RbLuW2O8 in I-4 by HSE06 => calculated least direct gap 5.12 eV, density 7.40 g/cm³, energy above competing phases 134 meV/atom
cubic Cu<sub>4</sub>BrCl<sub>3</sub> in P-43m by PBE => volume 20.8 Å³ per atom
rhombohedral Ti<sub>2</sub>RuOs<sub>4</sub>Ge<sub>3</sub> in R-3m by r²SCAN => magnetic moment 0.00 μB per atom
trigonal In<sub>2</sub>GaP<sub>2</sub>Bi in P3m1, -1.5% biaxial strain parallel to (0001), zero out-of-plane strain by SevenNet-l3i5 (machine-learned potential) => energy relative to the unstrained cell 4.510 meV/atom, mean in-plane stress, positive in tension -1.780 GPa
orthorhombic Al<sub>5</sub>P<sub>2</sub>As<sub>2</sub>Sb in Imm2 by r²SCAN (remark: doubtful) => hole mass (harmonic mean over directions) 0.405 m_e
orthorhombic Th<sub>5</sub>Pt<sub>2</sub>In<sub>4</sub> in Pbam by PBEsol, quasi-harmonic to first order => mean linear thermal expansion at 300 K by PBEsol 9.9 10⁻⁶/K, mean linear thermal expansion from 300 to 1000 K by PBEsol 10.1 10⁻⁶/K, mean Grüneisen parameter at 300 K by PBEsol 1.66, thermal pressure coefficient at 300 K by PBEsol 2.68 MPa/K
wolframite indium niobate by r²SCAN => magnetic moment 0.00 μB per atom
cubic plutonium monosulfide in Fm-3m by PBE => formation energy -1.80 eV per atom; vs observed: formation enthalpy -105 kcal/mol (298 K)
hexagonal TiTaN<sub>2</sub> in P6<sub>3</sub>/mmc by PBE => density 10.47 g/cm³, cohesive energy 7.37 eV/atom, states at Fermi level 0.64 per eV per atom
LiNbB3 in R-3m by r²SCAN => magnetic moment 0.00 μB per atom
3R-silver indium oxide, 10 GPa by WC => volume 13.9 Å³ per atom; vs observed: AgInO2 (R-3m) at ambient pressure: volume 14.63 Å³/atom (diffraction)
trigonal AgCuSn<sub>2</sub> in P3m1 by r²SCAN+SOC (remark: doubtful: it includes the strain energy of another functional's geometry) => formation energy 0.28 eV per atom
tetragonal yttrium dicarbide by r²SCAN => logarithmic mean energy of the phonons that couple 24.7 meV, London penetration depth without defects in r2SCAN 35 nm, coherence length without defects in r2SCAN 285 nm, spread of the superconducting gap over the Fermi surface in r2SCAN 22 %, product of λ and the phonons' mean square energy in r2SCAN 1181 meV²
trigonal MgAlPTe in P3m1 by r²SCAN => volume 26.0 Å³ per atom
CsC2N3 in P-62m by r²SCAN+rVV10 => formation energy -0.27 eV per atom
cubic HfPtSi in F-43m, (001)-plane biaxial strain: +2.4% by HSE06@PBE => calculated smallest direct gap 2.520 eV